{"compound": "Sc₄As₃S", "space_group": "Cmmm, no. 65", "system": "at the lattice parameters of Sc₄As₃Se", "method": "r²SCAN", "mean distance to the nearest neighbour [Å]": 2.732, "mean distance from the S site to its 6 nearest neighbours [Å]": 2.740}
{"compound": "Hf₂CS MAX phase", "space_group": "P6₃/mmc, no. 194", "system": "under biaxial strain of -3% in the (0001) plane", "method": "PBEsol", "density of states within about 0.2 eV of the Fermi level [states/eV per atom]": 0.160, "energy relative to the unstrained cell [meV/atom]": 31.83, "mean in-plane stress, positive in tension [GPa]": -11.87}
{"compound": "CaLaCo₄", "space_group": "F4̄3m, no. 216", "system": "neutral calcium-on-cobalt antisite (CaCo), periodic cell with 24 atoms", "method": "PBEsol", "density of states within about 0.4 eV of the Fermi level [states/eV per atom]": 1.262, "spin polarisation near the Fermi level [%]": -43.12, "net spin moment of the cell [μB]": 9.109, "largest spin moment on one atom [μB]": 0.819}
{"compound": "CuInBr₄", "space_group": "C2/m, no. 12", "method": "LDA", "calculated smallest direct gap [eV]": 0.387}
{"compound": "PbSnO3/AgTaO3 on PrScO3(001)", "method": "a dielectric-dependent hybrid+SOC", "hole barrier from the first layer into the second [eV]": -0.063, "calculated first layer's gap [eV]": 3.028, "calculated second layer's gap [eV]": 3.173}
{"compound": "MgS", "space_group": "P3m1, no. 156", "method": "vdW-DF3-opt2", "volume [Å³ per atom]": 22.7, "lab value": "MgS (Fm-3m): volume = 17.61 Å³/atom (diffraction)"}
{"compound": "TaNbPt₂Pd₈", "space_group": "C2/m, no. 12", "system": "under uniaxial strain of +1.5% in the [100] direction", "method": "HSE06", "calculated band gap [eV]": 0.00}
{"compound": "Ta2NbMo", "space_group": "P4/mmm", "method": "r²SCAN", "states at the Fermi level [per eV per atom]": 1.09}
{"compound": "ScSe2", "system": "neutral Se vacancy (3-fold site) in a sheet, 36-atom cell", "method": "r²SCAN", "electron affinity [eV]": 4.35}
{"compound": "CuMgGaTe₃", "space_group": "Cm, no. 8", "method": "r2SCAN+rVV10", "density [g/cm³]": 5.15, "energy above competing phases [meV/atom]": 38, "cohesive energy [eV/atom]": 3.27}
{"compound": "Ti₂Pt₉Ge", "space_group": "P4/mmm, no. 123", "system": "neutral titanium-on-platinum antisite (TiPt) (site 2 of 4), periodic cell with 24 atoms", "method": "LDA", "density of states within about 0.4 eV of the Fermi level [states/eV per atom]": 0.649}
{"compound": "CsMgAuTe₂", "space_group": "Cmme, no. 67", "method": "AM05", "mean electron mass [electron masses]": 0.39}
{"compound": "YZnGa2Al", "space_group": "I-4m2", "method": "r²SCAN", "resistivity times mean free path along worst axis [×10⁻¹⁶ Ω m²]": 19.0}
{"compound": "jagüéite (Cu₂Pd₃Se₄)", "method": "r²SCAN", "volume [Å³ per atom]": 17.8}
{"compound": "NaCoZrSe3", "space_group": "P21/m", "method": "r²SCAN", "hole mass (along b) [m_e]": 1.6, "hole mass (along [101]) [m_e]": 2.1, "hole mass (at 9° from [10−1]) [m_e]": 17}
{"compound": "4H-SiC", "space_group": "P63mc", "system": "C on Si's site next to a vacancy of Si", "method": "HSE06", "remark": "C_Si–v_Si can rearrange into a lower defect", "transition level above valence band (0/-1) [eV]": 1.42, "transition level below conduction band (0/-1) [eV]": 1.72, "transition level above valence band (-1/-2) [eV]": 2.39, "transition level below conduction band (-1/-2) [eV]": 0.75, "transition level above valence band (-2/-3) [eV]": 2.77, "transition level below conduction band (-2/-3) [eV]": 0.37}
{"compound": "CaAgGa₄ (110) surface", "space_group": "C2/m, no. 12", "system": "slab thickness = 5.1 Å", "method": "PBEsol", "surface energy [J/m²]": 0.76}
{"compound": "Ba₄As₂Se", "space_group": "Fd3̄m, no. 227", "method": "r2SCAN+rVV10", "vibrational free energy (50 K) [meV/atom]": 15, "vibrational free energy (100 K) [meV/atom]": 7, "vibrational free energy (200 K) [meV/atom]": -26, "vibrational free energy (298 K) [meV/atom]": -70, "vibrational free energy (600 K) [meV/atom]": -250, "vibrational free energy (1000 K) [meV/atom]": -550}
{"compound": "Tl2ZrBr5F", "space_group": "I4mm", "method": "r2SCAN+rVV10", "electron mass (in the ab plane) [m_e]": 1.1, "electron mass (along c) [m_e]": 5.5}
{"compound": "Rb₂AuAs", "space_group": "Cmcm, no. 63", "method": "PBEsol", "volume [Å³ per atom]": 31.8}
{"compound": "Bi₆MgO₄(PO₄)₄", "space_group": "P1̄, no. 2", "method": "r2SCAN shifted to the HSE06 gap", "refractive index at long wavelengths": 2.02, "electronic permittivity": 4.08, "refractive index at 589 nm": 2.06, "birefringence at long wavelengths": 0.050, "birefringence at 589 nm": 0.056, "Abbe number": 32}
{"compound": "ZnAl2Se2S2", "space_group": "Pm", "method": "r²SCAN", "mean Bader basin volume (Zn) [Å³]": 14.0, "mean Bader basin volume (Al) [Å³]": 5.8, "mean Bader basin volume (Se) [Å³]": 33.8, "mean Bader basin volume (S) [Å³]": 34.0}
{"compound": "pyroxene-type BiGaO₃", "system": "p-type conduction", "method": "r2SCAN+SOC", "Seebeck coefficient at 300 K (doping 1e+18 per cm³) [μV/K]": 615, "Seebeck coefficient at 300 K (doping 1e+19 per cm³) [μV/K]": 418, "Seebeck coefficient at 300 K (doping 1e+20 per cm³) [μV/K]": 232, "Seebeck coefficient at 300 K (doping 1e+21 per cm³) [μV/K]": 93}
{"compound": "CaAl₂SiO₆", "space_group": "Cc, no. 9", "system": "calcium-site lithium (LiCa), under the most favorable growth conditions for the defect", "method": "r2SCAN with HSE06 band edges", "remark": "further charges may be stable", "formation energy with Fermi level at valence band top (charge +1) [eV]": 1.71, "formation energy with Fermi level at valence band top (charge 0) [eV]": 1.45, "formation energy with Fermi level at valence band top (charge -1) [eV]": 3.45}
{"compound": "Sr₂PdPt₃Si₄", "space_group": "P4̄m2, no. 115", "method": "r²SCAN", "states at the Fermi level per eV per atom of its element (Sr 4d)": 0.42, "states at the Fermi level per eV per atom of its element (Pd 4d)": 0.30, "states at the Fermi level per eV per atom of its element (Pt 5d)": 0.26, "states at the Fermi level per eV per atom of its element (Si 3p)": 0.42}
{"compound": "KGaH₄", "space_group": "Pnma, no. 62", "system": "gallium-site silicon (SiGa)", "method": "r2SCAN with HSE06 band edges", "zero phonon line (hole capture at charge -1) [eV]": 4.43, "relaxation energy (hole capture at charge -1) [eV]": 2.32, "emission peak if radiative (hole capture at charge -1) [eV]": 2.11, "emission width at 300 K (hole capture at charge -1) [eV]": 0.86}
{"compound": "PtCu₂Zn", "space_group": "I4̄m2, no. 119", "method": "r²SCAN", "volume [Å³ per atom]": 12.9}
{"compound": "ScHf2Pd3", "space_group": "Imma", "method": "r²SCAN", "volume [Å³ per atom]": 18.3}
{"compound": "Sc₁₀As₃Se₃", "space_group": "P6̄2m, no. 189", "method": "r²SCAN", "bulk modulus [GPa]": 91}
{"compound": "Pd₇Sn₃", "space_group": "C2/m, no. 12", "method": "r²SCAN", "absorption of a small sphere in water (400 to 700 nm) [μm²/μm³]": 20, "absorption of a small sphere in water (700 to 1350 nm) [μm²/μm³]": 5.1}
{"compound": "Cd₃BeS₄", "space_group": "I4̄2m, no. 121", "method": "r²SCAN", "elastic constant (C11) [GPa]": 89.9, "elastic constant (C12) [GPa]": 57.7, "elastic constant (C13) [GPa]": 58.0, "elastic constant (C33) [GPa]": 86.0, "elastic constant (C44) [GPa]": 33.7, "elastic constant (C66) [GPa]": 34.4}
{"compound": "MnZrO₃", "space_group": "R3̄, no. 148", "method": "r2SCAN+U", "nearest neighbours (Zr–O) [Å]": 2.04, "nearest neighbours (Mn–O) [Å]": 2.15}